Simulation summary

BaMnGe (P4/nmm, no. 129) | WC | density of states N(E) averaged over approximately E_F ± 0.2 eV 0.807 states/eV per atom | spin polarization around the Fermi energy -40.13 % | largest local magnetic moment (spin contribution) 2.301 μB; vs lab value: ordered moment 3.7 μB (powder, for Mn, neutron diffraction)
UCr6P4 (P-6m2) | r²SCAN | absolute local spin moment on U including SOC 1.89 μB
La3PtGe (Pnma, no. 62) | r²SCAN | first-neighbor distance r(La–Pt) 2.98 Å | first-neighbor distance r(La–Ge) 3.14 Å
C3H6N8O6 (P-1, no. 2), at 1 gigapascals | HSE06+D3(BJ) | computed band-gap energy 3.17 eV
SrLaAuGe (F-43m, no. 216), neutral nitrogen in an interstitial position (N_i), 32 atoms/cell | PBEsol | density of states N(E) averaged over approximately E_F ± 0.4 eV 0.334 states/eV per atom
Rb3Ta(O2)4 (I-42m, no. 121) | HSE06 | computed band-gap energy 5.37 eV
Sc2RhZn (Pmma, no. 51) | r²SCAN | reflectivity for light of wavelength 450 nm 38 % | reflectivity for light of wavelength 550 nm 44 % | reflectivity for light of wavelength 633 nm 52 % | reflectivity for light of wavelength 650 nm 54 %
Cu3Au3Al2 (Immm) | r²SCAN | formation energy from the elements -0.18 eV/atom
ScAl2N3 (I-4m2, no. 119) | PET-OMAD-S (machine-learned potential) | min. optical phonon freq. at Γ (imag. as negative) 210.1 1/cm | average lattice thermal conductivity at room temperature 100.8 W/m-K | lattice thermal conductivity perpendicular to the c axis at room temperature 123.6 W/m-K | isotopically pure lattice thermal conductivity κ_pure at room temperature, averaged over x, y and z 100.9 W/m-K
B3N2P (I-4m2) | PBEsol | formation energy from the elements -0.59 eV/atom
CuNi2Fe3(PO4)6 (R3) | r²SCAN+U | J_s 0.42 T | spin polarization at the Fermi level 73 %
GaN, indium–phosphorus defect pair (InGa–PN) | HSE06 | complex binding energy for In_Ga^0 + P_N^+ + h⁺ ⇌ (In_Ga-P_N)^2+ (> 0 is attractive) -0.07 eV | complex binding energy for In_Ga^0 + P_N^+ ⇌ (In_Ga-P_N)^+ (> 0 is attractive) -0.14 eV | complex binding energy for In_Ga^0 + P_N^0 ⇌ (In_Ga-P_N)^0 (> 0 is attractive) -0.23 eV
luberoite (Pt5Se4), temperature: 300 K | r²SCAN | force from third-order IFCs as % of that from second-order IFCs at classical thermal displacements 16 | percent of heat-carrying phonon scattering due to four-phonon processes 5 | coherences' conductivity κ_C as a percentage of total lattice thermal conductivity 2
Mg(10-10) grown on LuMg(100) | r²SCAN+rVV10 | work of separation per unit area 1.74 J m⁻² | shortest film–substrate distance 3.02 Å | ΔΦ (Mg relative to LuMg) 0.369 eV
ZrTi2AuC (P4/mmm, no. 123) | r²SCAN | real dielectric function ε_1(633 nm) 8.3 | imaginary part of the relative permittivity at 633 nm 21
SrCl2·6H2O (P321, no. 150) | r²SCAN and r²SCAN+rVV10 | largest linear electro-optic coefficient 1.18 pm/V | (n³r)_max 4.37 pm/V | max. EO figure of merit n³r/ε_r (ε_r parallel to the field) 0.84 pm/V